Calculated properties

We ran r2SCAN on ZnCu$_5$Ge (C2/c, monoclinic) and found that its plasma frequency is 6.33 eV, its rms Fermi velocity is 8.62 ×10⁵ m/s, its resistivity times mean free path is 11.0 ×10⁻¹⁶ Ω m², its lowest plasma frequency is 5.94 eV, its highest plasma frequency is 6.63 eV and its resistivity times mean free path along best axis is 10.3 ×10⁻¹⁶ Ω m². When Y2Zn4AlGa3 (C222) is calculated with MACE-MPA-0 (machine-learned potential), the formation energy is -0.42 eV/atom. When BaMn2O8 (P-3m1) is calculated with HSE06+D3(BJ), the theoretical band gap is 2.92 eV. When a C dopant on an O site in MgTeO$_4$ (P2/c, monoclinic) (Wyckoff position 4g (0.28, 0.4, 0.07)) is calculated with r2SCAN with HSE06 band edges, the zero phonon line (hole capture at charge 0) is 2.33 eV, the relaxation energy (hole capture at charge 0) is 0.89 eV, the mean phonon energy (hole capture at charge 0) is 56 meV, the lower bound on the Huang Rhys factor (hole capture at charge 0) is 15.8, the classical barrier to nonradiative capture (hole capture at charge 0) is 0.59 eV and the emission peak if radiative (hole capture at charge 0) is 1.45 eV. When Mg2ZrTa2O9 (R-3c) is calculated with HSE06, the theoretical band gap is 5.63 eV. We ran r2SCAN with HSE06 band edges on an Al dopant on a Hf site in HfInCuS$_4$ (Imma, orthorhombic) (defect formation energy minimized over growth conditions) and found that its formation energy with Fermi level at valence band top (charge 0) is 1.10 eV and its formation energy with Fermi level at valence band top (charge -1) is 1.12 eV. When the (10-11) surface of FeCo4 (P-3m1) (8.5 Å film) is calculated with PET-OMat-S (machine-learned potential), the surface energy is 2.45 J/m2. We ran r2SCAN on Ru2O5 (C2/m) and found that its rms displacement at 298 K (Ru, a) is 0.067 Å, its rms displacement at 298 K (Ru, b) is 0.059 Å, its rms displacement at 298 K (Ru, c) is 0.059 Å, its rms displacement at 298 K (O, a) is 0.085 Å, its rms displacement at 298 K (O, b) is 0.085 Å and its rms displacement at 298 K (O, c) is 0.083 Å. We ran r2SCAN on In$_3$ZnAu$_2$Ca$_2$ (Cm, monoclinic) and found that its bulk modulus is 67 GPa. We ran PBEsol on MgCaSr$_2$Cl$_8$ (Cmmm, orthorhombic) ((100)-plane biaxial strain: +2%) and found that its theoretical smallest direct gap is 4.719 eV. When PbAs2O6 (P-31m) is calculated with r2SCAN, the vibrational free energy (50 K) is 75 meV/atom, the vibrational free energy (100 K) is 73 meV/atom, the vibrational free energy (200 K) is 64 meV/atom, the vibrational free energy (298 K) is 48 meV/atom, the vibrational free energy (600 K) is -34 meV/atom and the vibrational free energy (1000 K) is -198 meV/atom. We ran r2SCAN on recoil-free γ-ray resonance absorption by tin-119 in NaSn$_2$As$_3$O$_{12}$ (R-3c, rhombohedral) and found that its isomer shift against CaSnO3 or SnO2 (Sn) is -0.23 mm/s, its quadrupole splitting (Sn) is -0.01 mm/s, its field gradient Vzz (Sn) is 0.076 ×10²¹ V/m² and its field gradient's asymmetry (Sn) is 0.00. We ran HSE06 with spin–orbit coupling on Li$_2$Sb (P-62c, hexagonal) and found that its undoped conductivity over relaxation time (300 K) is 270 ×10¹⁸ per Ω m s, its undoped conductivity over relaxation time (600 K) is 250 ×10¹⁸ per Ω m s and its undoped conductivity over relaxation time (900 K) is 240 ×10¹⁸ per Ω m s. When a Ru dopant on a C site in 4H-SiC (2a position with (x, y, z) = (0, 0, 0.19)) is calculated with DD-RSH-CAM, the zero phonon line (electron capture at charge +1) is 2.33 eV and the emission width at 300 K (electron capture at charge +1) is 0.59 eV. We ran r2SCAN on AlAuZr$_2$ (Pmmm, orthorhombic) and found that its nearest neighbours (Au–Al) is 2.88 Å and its nearest neighbours (Zr–Zr) is 2.88 Å. When β-LuBO$_3$ is calculated with r2SCAN, the lattice constant a is 4.928 Å, the lattice constant c is 16.17 Å, the density is 6.847 g/cm³, the mean distance to the nearest neighbour is 1.552 Å and the mean distance from Lu to its 6 nearest neighbours is 2.239 Å. As measured, LuBO3 (R-3c) has a = 4.91, c = 16.21 Å (calcite, 298 K). As measured, LuBO3 (phase not stated) has a density of 6.9 g/cm³. When TiRb$_2$O$_3$ (C2/c, monoclinic) is calculated with r2SCAN, the electron self-trapping energy is 0.48 eV, the depth of the self-trapped electron's level is 1.79 eV and the depth of the level of an electron self-trapped on Ti is 1.79 eV. We ran HSE06 on the CsK$_2$ScP$_2$O$_8$ (0001) surface (P-3m1, trigonal) (outermost layer half a layer of Cs, subsurface O, from the bulk band edges) and found that its surface ionization energy is 6.20 eV. When In2Al3As3P2 (R3m) is calculated with r2SCAN (remark: doubtful), the mean electron effective mass is 0.35 m_e. We ran r2SCAN+rVV10 on a tetragonal Y$_2$BiO$_2$ (103)/tetragonal InGaP$_2$ (100) [zincblende (110)] stack (remark: this method failed a lab check: work of separation) and found that its work of separation is 0.85 J/m². When C$_4$H$_{14}$MnN$_8$O$_6$ (P-1, triclinic) is calculated with r2SCAN+rVV10, the vibrational free energy (50 K) is 198 meV/atom, the vibrational free energy (100 K) is 197 meV/atom, the vibrational free energy (200 K) is 191 meV/atom, the vibrational free energy (298 K) is 181 meV/atom, the vibrational free energy (600 K) is 128 meV/atom and the vibrational free energy (1000 K) is 20 meV/atom. We ran r2SCAN on Mo$_3$AlN$_5$ (P2$_1$, monoclinic) (without spin polarization) and found that its volume is 10.2 Å³/atom. When a Cl dopant on an O site in GaSr$_2$BaO$_4$F (I4/mcm, tetragonal) (defect formation energy minimized over growth conditions) is calculated with r2SCAN with HSE06 band edges, the formation energy with Fermi level at valence band top (charge -1) is 8.74 eV. When CB electrons in GeB$_4$O$_7$ (Pmn2$_1$, orthorhombic) is calculated with HSE06 with spin–orbit coupling, the Seebeck coefficient at 600 K (doping 1e+18 per cm³) is -564 μV/K, the Seebeck coefficient at 600 K (doping 1e+19 per cm³) is -367 μV/K, the Seebeck coefficient at 600 K (doping 1e+20 per cm³) is -181 μV/K and the Seebeck coefficient at 600 K (doping 1e+21 per cm³) is -48 μV/K. We ran r2SCAN on monoclinic Y$_2$O$_3$ (C2/m, monoclinic) and found that its bulk modulus is 154 GPa. In experiments on Y2O3 (C2/m), the bulk modulus is 155 GPa (powder, pressure-volume equation of state). We ran r2SCAN+rVV10 on amorphous hafnium barium titanium oxide (Hf$_{0.48}$Ba$_{0.4}$Ti$_{0.12}$O$_{1.6}$) (remark: a learned potential made the glass) and found that its harmonic heat capacity (100 K) is 0.150 J/(g K), its harmonic heat capacity (150 K) is 0.207 J/(g K), its harmonic heat capacity (200 K) is 0.249 J/(g K), its harmonic heat capacity (250 K) is 0.279 J/(g K), its harmonic heat capacity (300 K) is 0.301 J/(g K) and its harmonic heat capacity (400 K) is 0.329 J/(g K). We ran HSE06 on a Ga dopant on a Si site complexed with a S dopant on an O site in quartz (SiO$_2$) (P3$_2$21, trigonal) (remark: Ga_Si–S_O(+3) has rearranged away from the named sites; Ga_Si–S_O(+3) may not be converged) and found that its net spin moment (charge +3) is 0 μB. When beta-MoHg$_2$O$_4$ is calculated with r2SCAN+rVV10 shifted to the HSE06 gap, the theoretical onset above band gap is 0.02 eV, the onset of direct absorption at 10 per μm is 3.26 eV, the direct absorption at 589 nm is 0.00 per μm and the efficiency of an ideal solar cell 0.5 μm thick by direct absorption is 7.7 %. We ran r2SCAN on PdNiCo$_2$Si$_4$ (P1, triclinic) (periodic 2/2 multilayer) and found that its density of states within about 0.4 eV of the Fermi level is 0.348 states/eV per atom. We ran r2SCAN on In$_3$S$_4$ (R-3m, rhombohedral) and found that its bulk modulus is 31 GPa. When C5H4N2O3S2 (P-1) is calculated with r2SCAN with spin–orbit coupling, the valence spin splitting is 0.00 meV, the valence spin splitting coefficient α is 0.00 eV Å, the conduction spin splitting is 0.00 meV and the conduction spin splitting coefficient α is 0.00 eV Å. We ran r2SCAN+U on Mn$_8$GdSr$_7$Se$_8$O$_{48}$ (P1, triclinic) and found that its volume is 12.6 Å³/atom.